First-principles data

NbOCl<sub>2</sub>Br (C2/m, #12) | PET-OMat-S+D3(BJ) (machine-learned potential) (remark: without LO-TO splitting) | ω<sub>max</sub>(Γ): 398 cm^-1
VOF (P21) | r2SCAN+U | elastic shear modulus: 69.4 GPa | elastic modulus: 183 GPa | Poisson coefficient: 0.32 | D<sub>calc</sub>: 4.33 g/cm³ | bulk modulus −V(∂P/∂V): 166 GPa | A^U: 1.3 [experimental value: VOF (rutile, P42/mnm): density 4.41 g/cm³ (X-ray density, X-ray cell)]
Rh<sub>3</sub>Zn<sub>2</sub>Ge (Cmmm, #65) | r²SCAN | average volume of rhodium atoms by Bader partitioning: 15.9 Å³ | average volume of zinc atoms by Bader partitioning: 10.5 Å³ | average volume of germanium atoms by Bader partitioning: 11.7 Å³
Cu2ZnSiS2Se2 (C2) | r2SCAN+SOC | volume per atom: 19 Å³ per atom
Ag<sub>2</sub>NiPdO<sub>4</sub> (P2/m, #10) | HSE | calculated E<sub>g</sub>^dir: 0.74 eV
CeTc4P2 (Cmmm) | r²SCAN | volume per atom: 16 Å³ per atom
Tl<sub>3</sub>CeAc<sub>2</sub>Te<sub>6</sub> (C2/m, #12) | r2SCAN+rVV10 | volume per atom: 39 Å³ per atom
Gd<sub>3</sub>AgSiS<sub>7</sub> (P6<sub>3</sub>, #173) | r²SCAN | formation energy per atom: -1.7 eV/atom
ordered Ba<sub>1.5</sub>Sr<sub>0.5</sub>ZnWO<sub>6</sub> (R3m, #160), V<sub>W</sub> defect, Wyckoff position 3a (0, 0, 0.87) | r2SCAN with HSE06 band edges | charge-state transition level (3+/2+) referenced to the VBM: 1.59 eV | charge-state transition level (3+/2+) under the CBM: 2.89 eV | charge-state transition level (1-/2-) referenced to the VBM: 2.15 eV | charge-state transition level (1-/2-) under the CBM: 2.33 eV
orthorhombic BaZn<sub>2</sub>As<sub>2</sub>, O<sub>As</sub> defect, 4c (0.35, 0.25, 0.04) | r2SCAN with HSE06 band edges | charge-state transition level (1+/1-) referenced to the VBM: 0.54 eV | charge-state transition level (1+/1-) under the CBM: 0.24 eV
YPd<sub>4</sub>Pt (C2/m, #12) | r²SCAN | absorption cross section per particle volume (C<sub>abs</sub>/V) for a small sphere immersed in water, 400 to 700 nm: 17 μm²/μm³ | absorption cross section per particle volume (C<sub>abs</sub>/V) for a small sphere immersed in water, 700 to 1350 nm: 4.8 μm²/μm³
La<sub>2</sub>OTe<sub>2</sub> (Ibam, #72) | HSE06 + SOC | undoped conductivity σ divided by scattering time τ at room temperature: 1.2e-05 ×10¹⁸ per Ω m s | undoped conductivity σ divided by scattering time τ at 600 K: 0.0092 ×10¹⁸ per Ω m s | undoped conductivity σ divided by scattering time τ at 900 K: 0.11 ×10¹⁸ per Ω m s
ordered InP<sub>0.5</sub>As<sub>0.5</sub> (R3m, #160), (0001) plane strained biaxially by +1% | GGA-PBEsol | energy relative to the unstrained structure: 2.058 meV per atom | average of the two in-plane principal stresses (tension taken as positive): 1.212 GPa
AlSiCN (P3m1, #156) | r2SCAN+rVV10 | bulk modulus B: 219 GPa
double perovskite Sr<sub>2</sub>MgWO<sub>6</sub> (I4/m, #87), F<sub>O</sub> defect, Wyck. 8h, x/a = 0.22, y/b = 0.29, z/c = 0, allowed chemical potentials that minimize the defect's E<sub>f</sub> | r2SCAN with HSE06 band edges (remark: further charges may be stable) | ΔE<sub>f</sub>(q = +1) with the Fermi energy at the VBM: -2.78 eV | ΔE<sub>f</sub>(q = 0) with the Fermi energy at the VBM: 0.89 eV
ScAl3Ge3 (R-3) | r²SCAN (remark: metallic, and in good metals electrons carry most of the heat) | Pugh's ductility index (B/G): 1.58 | longitudinal wave velocity: 5.65 km/s | transverse speed of sound: 3.31 km/s | average elastic wave velocity v<sub>m</sub>: 3.67 km/s | Debye temperature θ<sub>D</sub>: 400 K | κ<sub>L</sub>,min: 0.91 W/m-K
NaCaMn2(HPO4)2(PO4) (C2/c), (010) surface, ending in half a plane of H4O4 over Na, from the bulk band edges | HSE | E<sub>vac</sub> − E<sub>CBM</sub>: 1.3 eV
C2/c Nb2O5(100) on Cmcm MgTi2O5(001) | r2SCAN+rVV10 | separation work: 1.26 J m⁻² | shortest film–substrate distance: 2.01 Å | dipole-induced potential shift at the interface: 2.30 eV
Ni<sub>17</sub>Ge<sub>4</sub>Se<sub>4</sub> (P4mm, #99) | r2SCAN+rVV10 | formation energy per atom: -0.3 eV/atom
phosphorene/GeI<sub>2</sub> van der Waals heterostructure | HSE06 with r2SCAN's spin-orbit shift | calculated band gap E<sub>g</sub> of the bottom layer: 2.665 eV | calculated band gap E<sub>g</sub> of the top layer: 1.554 eV
RbAuF<sub>6</sub> (R-3, #148) | r²SCAN | Pugh's ductility index (B/G): 1.94 | longitudinal wave velocity: 2.43 km/s | transverse speed of sound: 1.34 km/s | average elastic wave velocity v<sub>m</sub>: 1.50 km/s | Debye temperature θ<sub>D</sub>: 177 K | κ<sub>L</sub>,min: 0.45 W/m-K
orthorhombic Cr<sub>3</sub>C<sub>2</sub> | LDA | spin contribution to the Cr magnetic moment: 0.00 μB | spin contribution to the C magnetic moment: 0.00 μB
Hf<sub>2</sub>SiO (P6<sub>3</sub>/mmc, #194), (0001) plane strained biaxially by +0.5% | HSE | DOS within ~0.2 eV of E<sub>F</sub>: 0.255 states/eV per atom | energy relative to the unstrained structure: 0.595 meV per atom | average of the two in-plane principal stresses (tension taken as positive): 1.318 GPa
C<sub>12</sub>H<sub>32</sub>CuLi<sub>2</sub>O<sub>18</sub> (P1, #1) | r2SCAN+rVV10 | spontaneous magnetization: 0.023 T
La<sub>6</sub>RuBr<sub>10</sub> (P-1, #2) | r2SCAN+rVV10 | m<sub>e</sub>*: 6.40 m_0
Cs2GaSb2 (Pnma) | r2SCAN+rVV10 | linear pressure coefficient of E<sub>g</sub>: -76.4 meV/GPa | calculated V(dE_g/dV): 1.25 eV | calculated volume deformation potential of the minimum direct band gap: 1.28 eV | bulk modulus −V(∂P/∂V): 16.3 GPa
NaYP2O7 (P21/m) | r²SCAN | net magnetic moment μ: 0.0 Bohr magnetons per atom
BaMnO3 (P63mc) | LAK | unit cell dimension a: 5.774 Å | lattice constant c: 4.864 Å [experimental value: a = 5.7, c = 4.816 Å (powder X-ray diffraction)]
RaNp<sub>2</sub>N<sub>4</sub> (Fd-3m, #227) | r²SCAN | spontaneous magnetization: 0.36 T
Ti<sub>5</sub>GeSb<sub>2</sub> (I4/mcm, #140) | r²SCAN | maximum ρλ over the transport axes: 28.5 ×10⁻¹⁶ Ω m²
SrGa<sub>6</sub> (P4/nbm, #125) | SevenNet-l3i5 (machine-learned potential) | lowest ω<sub>opt</sub>(Γ) (< 0 if imaginary): -42.32 cm^-1
BiNiO(AsO4) (P-1) | r2SCAN+U | maximum sphere-projected spin moment: 1.71 μB